We ran rVV10 on Co4Zn (space group I4/m) (↑↑ spin arrangement) and found that its net moment is 1.21 μB/atom. We ran r2SCAN+U+rVV10 on CuMg3O4 (space group P4122) and found that its net moment is 0.00 μB/atom. We ran r2SCAN on B27 HfB and found that its net moment is 0.00 μB/atom. When Cr2Pt8P (space group P4/mmm) is calculated with r2SCAN, the net moment is 0.56 μB/atom. When Pd9Ni2Au (space group P4/mmm) (at 12 GPa) is calculated with PBEsol, the net moment is 0.26 μB/atom. When TiCoPo (space group F-43m) is calculated with r2SCAN, the net moment is 0.00 μB/atom. We ran WC on MnBi2S4 (space group C2/m) (magnetic ordering: ferromagnetic) and found that its net moment is 0.71 μB/atom. We ran r2SCAN on Sc4P3 (space group R-3m) and found that its net moment is 0.00 μB/atom. When Ti2Zn2Al (space group I4/mmm) is calculated with r2SCAN, the net moment is 0.00 μB/atom. When BaIrSiO6 (space group P312) ([11-20] axis strained uniaxially by +1%) is calculated with vdW-DF-C09, the net moment is 0.14 μB/atom. We ran r2SCAN on NbNiSi2 (space group P4/nmm) and found that its net moment is 0.14 μB/atom. We ran r2SCAN on Sc3HfFe8 (space group R3m) and found that its net moment is 1.14 μB/atom. We ran r2SCAN on AgCrSe2 (space group P6_3/mmc) and found that its net moment is 0.00 μB/atom. Experimentally, AgCrSe2 (hexagonal delafossite-type, polar R3m) has a saturation moment per atom of 0.7 μB (single crystal, in a saturating field, pulsed-field magnetization). We ran r2SCAN on ZrTaN3 (space group R-3) and found that its net moment is 0.00 μB/atom. When Mg4MnSe5 (space group Cm) is calculated with r2SCAN+rVV10, the net moment is 0.00 μB/atom. We ran PBEsol on Co2Ni2PdAs (space group Cmcm) (remark: the magnetic order is undecided) and found that its net moment is 0.64 μB/atom. We ran r2SCAN on Cu6Sn (space group R-3) and found that its net moment is 0.00 μB/atom. We ran HISS on Nb3WCo2Ge3 (space group Amm2) and found that its net moment is 0.16 μB/atom. We ran HISS on Ti2MnFePt4 (space group Cmmm) and found that its net moment is 1.03 μB/atom. We ran r2SCAN on Sc2HfCo2 (space group Cmmm) and found that its net moment is 0.00 μB/atom. We ran HSE06 on HgAs2 (space group P41212) and found that its net moment is 0.00 μB/atom. When Li2YNpTe4 (space group P2/m) is calculated with r2SCAN+rVV10, the net moment is 0.00 μB/atom. When LiPtF6 (space group P-31c) is calculated with r2SCAN, the net moment is 0.12 μB/atom. When Ca23ZrW7PoO48 (space group P-1) is calculated with r2SCAN, the net moment is 0.00 μB/atom.